Calculated properties

| Crystal | Symmetry | System | Theory | Calculated bandgap [eV] | experiment |
|---|---|---|---|---|---|
| Ga5AlN2As4 | Cm | -1.5% uniaxial strain along [001] | MS-B86bl | 0.00 | - |
| Mg3Te2S | Cc, #9 | - | vdW-DF3-opt2 | 2.23 | - |
| double perovskite Ba2MgWO6 | Fm-3m | on the r2SCAN structure | r2SCAN0 | 5.36 | - |
| CsAgCoCl4 | P21/m | - | HSE06 hybrid DFT | 4.06 | - |
| Na2NiVF7 | Imma, #74 | - | r2SCAN+U | 1.80 | - |
| ScCu2As2 | P-3m1 | - | r2SCAN meta-GGA | 0.00 | - |
| GaNbO4 | Pnc2, #30 | (010) slab, d_slab = 9.3 Å | TASK | 4.32 | - |
| Ba3Sr2Mg | Cmmm, #65 | - | r2SCAN meta-GGA | 0.00 | - |
| NaH | R3m, #160 | - | TPSS | 3.41 | - |
| CsSnBiBr6 | P312, #149 | - | DFT (PBEsol) | 2.42 | - |
| BaAl2ZrO6 | P4/mmm | - | HSE06@PBE | 3.58 | - |
| MnAgAl2 | P4/mmm, #123 | (110) slab, d_slab = 3.9 Å | r2SCAN+SOC | 0.00 | - |
| AgC4N3 | Ima2, #46 | - | r2SCAN+rVV10 | 3.68 | - |
| fresnoite-type Na2VO(P2O7) | - | - | HSE06 hybrid DFT | 4.37 | - |
| CsPaPt2Sb2 | P-3m1, #164 | - | HSE06 hybrid DFT | 0.00 | - |
| CsNaThF6 | P-3 | - | r2SCAN meta-GGA | 7.37 | - |
| orthorhombic perovskite CdTiO3 | Pnma, #62 | +1.6% [001] uniaxial strain | HSE06 hybrid DFT | 3.67 | unstrained CdTiO3 (Pnma): band gap 2.8 eV (powder, diffuse reflectance) |
| YIn2GaBr6 | R3, #146 | - | HSE06 hybrid DFT | 3.56 | - |
| MnFePt3Ni3 | C2/m, #12 | - | DFT (PBEsol) | 0.00 | - |
| ScGaAlN3 | P3m1, #156 | +1.5% biaxial (0001) strain at constant perpendicular cell length | TM | 1.39 | - |
| cubic TlMnCl3 | - | - | revPBE | 2.79 | - |
| BaPtS3 | P6_3/mmc, #194 | - | DFT-LDA | 0.51 | - |
| Cu2BeSiTe4 | Pmn21 | - | HSE06+D3 | 0.94 | - |
| ZrSiC2 | P3m1, #156 | (0001) in-plane biaxial strain of -1.2% | HSE06 hybrid DFT | 1.25 | - |
| Ti2SnS5Te | P1, #1 | - | HISS+SOC | 0.70 | - |
| Ag2CrF8 | P-1, #2 | - | r2SCAN meta-GGA | 0.54 | - |
| Sr4Al7Ge16 | P-43n, #218 | - | r2SCAN meta-GGA | 0.00 | - |
| MgFeO(BO3) | Pnma | - | HSE06 hybrid DFT | 3.47 | - |
| Rb4Sr3UO8 | R-3m, #166 | - | HSE06 hybrid DFT | 2.67 | - |
| Sc2Cr4Ga3N3 | C2/c, #15 | - | HSE06 hybrid DFT | 0.69 | - |
| wurtzite ZnTe | P63mc | +2% uniaxial strain along [11-20], other dimensions held | DFT-LDA | 1.21 | ZnTe (P63mc): band gap 2.3 eV (nanostructure, micro-photoluminescence of single nanowires at room temperature) |
| Ba7SbSe5 | Cmcm, #63 | - | HSE06 hybrid DFT | 0.09 | - |